compound & space group & method & result & observed \\
\hline
Y3Ni2Si4 & C2/m, monoclinic & r²SCAN & modulus of elasticity in shear 64.4 GPa; modulus of elasticity 162 GPa; ν 0.26; mass density 4.98 g/cm3; inverse volume compressibility 108 GPa; universal elastic anisotropy (AU) 0.21 & - \\
Nb2TcSe & P4/nmm, tetragonal & r²SCAN & modulus of elasticity in shear 35 GPa; modulus of elasticity 92 GPa & - \\
CaHf3N4 & P6_3/mmc, hexagonal & r²SCAN & modulus of elasticity in shear 153 GPa; modulus of elasticity 373 GPa & - \\
LaCr2Al20 & Fd-3m & r²SCAN & modulus of elasticity in shear 61.8 GPa; modulus of elasticity 151 GPa; ν 0.22; mass density 3.45 g/cm3; inverse volume compressibility 90.3 GPa; universal elastic anisotropy (AU) 0.01 & - \\
BN & F-43m, cubic & r²SCAN & modulus of elasticity in shear 403 GPa; modulus of elasticity 901 GPa; ν 0.12; mass density 3.50 g/cm3; inverse volume compressibility 392 GPa; universal elastic anisotropy (AU) 0.16 & shear modulus = 399 GPa (zincblende, single crystal, Brillouin scattering), Young's modulus = 890 GPa (cubic), Poisson's ratio = 0.12 (single crystal, dense-aggregate value from single-crystal elastic constants), density = 3.48 g/cm³ (cubic, theoretical full density), bulk modulus = 369 GPa (cubic) \\
ZrRh6Zn5 & Cmmm, orthorhombic & r²SCAN & modulus of elasticity in shear 78.0 GPa; modulus of elasticity 206 GPa; ν 0.32; mass density 10.3 g/cm3; inverse volume compressibility 193 GPa; universal elastic anisotropy (AU) 0.41 & - \\
W2Ru6B & Fm-3m, cubic & r²SCAN & modulus of elasticity in shear 180 GPa; modulus of elasticity 455 GPa; ν 0.26; mass density 13.6 g/cm3; inverse volume compressibility 322 GPa; universal elastic anisotropy (AU) 0.08 & - \\
MnRh2O4 & Fd-3m & r2SCAN+U & modulus of elasticity in shear 51 GPa; modulus of elasticity 139 GPa & - \\
Sc4HfRu & P4/mmm & r²SCAN & modulus of elasticity in shear 37.5 GPa; modulus of elasticity 96.6 GPa; ν 0.29; mass density 5.80 g/cm3; inverse volume compressibility 75.0 GPa; universal elastic anisotropy (AU) 0.86 & - \\
Pt2ZnGa4 & R-3m, rhombohedral & r²SCAN & modulus of elasticity in shear 13.2 GPa; modulus of elasticity 37.1 GPa; ν 0.40; mass density 9.81 g/cm3; inverse volume compressibility 49.6 GPa; universal elastic anisotropy (AU) 4.4 & - \\
GdPdSb2 & P4/nmm, tetragonal & r²SCAN & modulus of elasticity in shear 30.9 GPa; modulus of elasticity 81.0 GPa; ν 0.31; mass density 8.82 g/cm3; inverse volume compressibility 71.9 GPa; universal elastic anisotropy (AU) 0.08 & - \\
La2CoTiAsN3 & P4/nmm, tetragonal & r²SCAN & modulus of elasticity in shear 72 GPa; modulus of elasticity 181 GPa & - \\
CaMg9Au3 & C2/m, monoclinic & r²SCAN & modulus of elasticity in shear 25.6 GPa; modulus of elasticity 66.7 GPa; ν 0.30; mass density 5.18 g/cm3; inverse volume compressibility 56.4 GPa; universal elastic anisotropy (AU) 0.71 & - \\
Ag2MgSnO4 & C2/m & r²SCAN & modulus of elasticity in shear 39 GPa; modulus of elasticity 107 GPa & - \\
CsBaAsSe4 & Pnma, orthorhombic & r2SCAN+rVV10 & modulus of elasticity in shear 6 GPa; modulus of elasticity 15 GPa & - \\
TiAl2Si & I4/mmm, tetragonal & r²SCAN & modulus of elasticity in shear 93 GPa; modulus of elasticity 223 GPa & - \\
Hf3SiC & Cmcm, orthorhombic & r²SCAN & modulus of elasticity in shear 106 GPa; modulus of elasticity 265 GPa; ν 0.24; mass density 11.7 g/cm3; inverse volume compressibility 171 GPa; universal elastic anisotropy (AU) 0.56 & - \\
Sr4Ti3IrO12 & P4/m, tetragonal & r²SCAN & modulus of elasticity in shear 96.1 GPa; modulus of elasticity 246 GPa; ν 0.28; mass density 6.09 g/cm3; inverse volume compressibility 188 GPa; universal elastic anisotropy (AU) 0.28 & - \\
YbTaO4 & P2/c & r²SCAN & modulus of elasticity in shear 75.6 GPa; modulus of elasticity 195 GPa; ν 0.29; mass density 9.73 g/cm3; inverse volume compressibility 147 GPa; universal elastic anisotropy (AU) 0.47 & - \\
YPd5Al2 & I4/mmm, tetragonal & r²SCAN & modulus of elasticity in shear 63.8 GPa; modulus of elasticity 167 GPa; ν 0.31; mass density 8.92 g/cm3; inverse volume compressibility 148 GPa; universal elastic anisotropy (AU) 0.18 & - \\
CaMnGeO4 & Pnma & r2SCAN+U+rVV10 & modulus of elasticity in shear 46 GPa; modulus of elasticity 121 GPa & - \\
Ba2Ca2Sb2O & I4/mmm, tetragonal & r2SCAN+rVV10 & modulus of elasticity in shear 30 GPa; modulus of elasticity 73 GPa & - \\
VNiAl & Cmcm, orthorhombic & r²SCAN & modulus of elasticity in shear 76.3 GPa; modulus of elasticity 197 GPa; ν 0.29; mass density 6.07 g/cm3; inverse volume compressibility 156 GPa; universal elastic anisotropy (AU) 2.4 & - \\
BaLa2TeO7 & P2_1/c, monoclinic & r²SCAN & modulus of elasticity in shear 53.6 GPa; modulus of elasticity 135 GPa; ν 0.26; mass density 6.67 g/cm3; inverse volume compressibility 91.0 GPa; universal elastic anisotropy (AU) 0.30 & - \\
Y4ON3 & Pm-3m, cubic & r²SCAN & modulus of elasticity in shear 125 GPa; modulus of elasticity 302 GPa; ν 0.21; mass density 5.97 g/cm3; inverse volume compressibility 170 GPa; universal elastic anisotropy (AU) 0.02 & - \\
C8H9NS & P21/c & r2SCAN+rVV10 & modulus of elasticity in shear 5.9 GPa; modulus of elasticity 15.3 GPa; ν 0.30; mass density 1.38 g/cm3; inverse volume compressibility 11.8 GPa; universal elastic anisotropy (AU) 1.3 & - \\
MgTiAl2 & P4/mmm, tetragonal & r²SCAN & modulus of elasticity in shear 76.1 GPa; modulus of elasticity 177 GPa; ν 0.17; mass density 3.12 g/cm3; inverse volume compressibility 88.3 GPa; universal elastic anisotropy (AU) 0.19 & - \\
ScPtH & P4/mmm, tetragonal & GGA-PBEsol & modulus of elasticity in shear 44 GPa; modulus of elasticity 118 GPa & - \\
Zn2In3Ga4 & C2/m & r²SCAN & modulus of elasticity in shear 7.3 GPa; modulus of elasticity 21.0 GPa; ν 0.43; mass density 6.75 g/cm3; inverse volume compressibility 50.4 GPa; universal elastic anisotropy (AU) 7.4 & - \\
Hg3(BO3)2 & R-3c, rhombohedral & r2SCAN+rVV10 & modulus of elasticity in shear 19.7 GPa; modulus of elasticity 52.4 GPa; ν 0.33; mass density 8.19 g/cm3; inverse volume compressibility 36.5 GPa; universal elastic anisotropy (AU) 4.4 & - \\
MgTaNbO6 & P2_12_12, orthorhombic & r²SCAN & modulus of elasticity in shear 79.9 GPa; modulus of elasticity 204 GPa; ν 0.28; mass density 6.41 g/cm3; inverse volume compressibility 152 GPa; universal elastic anisotropy (AU) 0.18 & - \\
AgNbO3 & R-3, rhombohedral & r²SCAN & modulus of elasticity in shear 19 GPa; modulus of elasticity 54 GPa & - \\